Computed values

1. ErTiGe (erbium titanium germanide) in P4/nmm, (100) facet, terminated by ErTiGe over ErTiGe: DFT-r2SCAN surface relaxation Δz of the outer Er atoms (relative to the slab center, outward positive) -0.03 angstrom, surface relaxation Δz of the outer Ti atoms (relative to the slab center, outward positive) -0.10 angstrom, surface relaxation Δz of the outer Ge atoms (relative to the slab center, outward positive) -0.12 angstrom
2. Co(C4H6N8)(N3)2 in P-1: r²SCAN+rVV10 magnetic transition temperature from mean-field theory (MFT) 107 K, Curie-Weiss temperature θCW -107 K, magnon bandwidth 18 meV, largest spin-wave velocity 15 km s⁻¹
3. titanium nitride (001) on a B-terminated rhenium diboride (0001) substrate: r²SCAN+rVV10 interfacial work of separation 1.78 J/m2, interfacial work of adhesion (bounded above by 2γ of the metal) 1.78 J/m2, Young contact angle θY 90 deg, interfacial distance 2.28 angstrom
4. α-GeSe: r²SCAN+rVV10 mean Ge on-site force constant 91 N/m, mean Se on-site force constant 104 N/m
5. InGeO3 in C2/m, carriers: electrons: PBEsol, with the gap widened to HSE06's optical dielectric constant ε∞ with the gap opened to match HSE06 3.9, static relative permittivity εr with the bandgap opened to match HSE06 11.3
6. O-terminated diamond(110)–nickel monoaluminide interface: DFT-r2SCAN interfacial energy -2.02 J/m2
7. C13H16O4 in P-1: r²SCAN+rVV10 ΔE_hull 186 meV atom⁻¹, atomisation energy per atom 4.79 eV per atom, theoretical density 1.39 g/cc
8. Ta6O (tantalum oxide) in C2/c, (13-2) facet: DFT-r2SCAN work function 4.52 eV
9. SrSiN2 in P21/c: GW (G0W0@r²SCAN) calculated VBM–CBM gap 4.60 eV; vs experimental value: band gap = 4.2 eV (powder, diffuse reflectance)
10. Hf3Ti2TaN6 (hafnium titanium tantalum nitride) in P-6m2: r²SCAN with the coupling to phonons γ (r2SCAN) 23.45 mJ/(mol K²)
11. LaBiTe (lanthanum bismuth telluride) in Pnma, (100) facet, 8.0 Å film: r²SCAN+SOC work function 4.53 eV
12. Ga3AlP2Sb2 in Pmm2: MACE-MPA-0 (machine-learned potential) modulus of rigidity (Hill average) 32.80 GPa, polycrystalline Young's modulus (Hill) 83.85 GPa, isotropic Poisson ratio (VRH) 0.278, empirically predicted hardness HV 4.953 GPa, polycrystalline longitudinal sound velocity 4.861 km s⁻¹, transverse acoustic velocity vT in polycrystalline form 2.694 km s⁻¹
13. wurtzite-derived BeSiN2: HSE06+D3 calculated minimum direct band gap 6.65 eV, theoretical density 3.34 g/cc; vs experimental value: density = 3.24 g/cm³ (298 K, X-ray)
14. MoAlSi (molybdenum aluminum silicide) in P3212: DFT-r2SCAN Vzz(Mo) -5.22 ×10²¹ V/m², electric field gradient asymmetry η at the molybdenum nucleus 0.12, magnitude of e²qQ/h at the Mo site 2.78 MHz, position of the highest-frequency peak in the molybdenum NQR spectrum 0.831 MHz, Vzz(Al) -2.19 ×10²¹ V/m², electric field gradient asymmetry η at the aluminum nucleus 0.08
15. Rb2TiP2 (rubidium titanium phosphide) in Ibam: r²SCAN+rVV10 c-axis hole effective mass 0.18 m_e, hole effective mass along [010] 1.3 m_e, mh* along a 5.8 m_e
16. W2N (tungsten nitride) in P63/mmc, (10-10) facet, terminated by W2N over W2N: DFT-r2SCAN surface relaxation Δz of the outer W atoms (relative to the slab center, outward positive) -0.15 angstrom, surface relaxation Δz of the outer N atoms (relative to the slab center, outward positive) -0.13 angstrom
17. ZrTe3 (zirconium telluride) in P21/m, electrons: HSE06 + SOC peak thermoelectric power factor per relaxation time at 300 K 11 ×10¹⁰ W/(m K² s), peak thermoelectric power factor per relaxation time at 600 K 37 ×10¹⁰ W/(m K² s), peak thermoelectric power factor per relaxation time at 900 K 61 ×10¹⁰ W/(m K² s)
18. Fm-3m Ir2P(111) on Fm-3m LaSb(100): r²SCAN+rVV10 interfacial work of separation 2.24 J/m2, smallest cross-interface atomic separation 2.73 angstrom, work function difference (Ir2P minus LaSb) 1.08 eV
19. Ce5N4F in C2/m: DFT-r2SCAN average Bader volume of Ce 19.2 Å^3, average Bader volume of N 14.5 Å^3, average Bader volume of F 11.7 Å^3
20. Al7BN8 in Cm, Sn_Al center, site 4b at 0.34 0.24 0.17: DFT-HSE06 (1+/0) level relative to the valence band maximum 3.82 eV, donor ionization energy (1+/0) 1.23 eV, acceptor ionization energy (0/1−) 3.90 eV, (0/1−) level's depth below the conduction band minimum 1.16 eV
21. Pb2CdI6 (lead cadmium iodide) in P-31m: DFT-HSE06 calculated minimum direct band gap 3.30 eV, calculated band gap with SOC 2.54 eV, calculated minimum direct band gap with spin-orbit coupling 2.54 eV
22. CsBiSTe in R3m, (11-20) surface, 13.0 Å film: DFT-PBEsol surface ionization energy 4.10 eV
23. amorphous Ta80P20: DFT-r2SCAN (remark: a learned potential made the glass) 300 K resistivity by the Kubo-Greenwood (KG) method 191 μΩ-cm
24. β-AlxIn1−xGaO3 (x = 0.75)/β-Al0.75In0.5Ga0.75O3 heterojunction on β-Al0.75In0.5Ga0.75O3(−201): a dielectric-dependent hybrid + SOC conduction-band offset (β-Al0.75In0.5Ga0.75O3 minus β-Al0.75In0.25GaO3) -0.188 eV, calculated energy gap of β-Al0.75In0.25GaO3 5.305 eV, calculated energy gap of β-Al0.75In0.5Ga0.75O3 4.957 eV
25. FeRu3Al4 intermetallic in P4/mmm: DFT-HSE06 lowest zone-center optical phonon frequency (negative if imaginary) 78.54 cm⁻¹
26. SrCaO2 (strontium calcium oxide) in I41/amd, +3% uniaxial strain along [110], other dimensions held: DFT-r2SCAN lowest zone-center optical phonon frequency (negative if imaginary) 128.6 cm⁻¹, average electronic part of the relative permittivity 3.515, long-wavelength index of refraction (isotropic average) 1.875
27. Lu2Ti4O11 (lutetium titanium oxide) in C2/c, Cr_Ti center, site 8f at 0.11 0.02 0.82, in the growth that favours it most: r²SCAN with HSE06 band edges (remark: further charges may be stable) defect formation enthalpy with the Fermi energy at midgap 0.28 eV
28. ScHfW4 intermetallic in F-43m: DFT-r2SCAN ε2^inter(0.5 eV) 51, ε2^inter(0.75 eV) 66, ε2^inter(1 eV) 45, ε2^inter(1.25 eV) 32, ε2^inter(1.5 eV) 26, ε2^inter(2 eV) 31
29. FeSb2O3Br2 in P-1: DFT-HSE06 calculated minimum direct band gap 2.90 eV, calculated band gap with SOC 2.83 eV
30. NiSe (nickel selenide) in P63/m, (0001) facet, 3.7 Å film: DFT (LDA) surface electron affinity (EA) 5.00 eV
31. MgBe2Te3 (magnesium beryllium telluride) in Imm2: DD-r²SCANH with spin-orbit coupling calculated VBM–CBM gap 2.88 eV
32. double perovskite Ca2ScSbO6: DFT-r2SCAN C46 1.7 GPa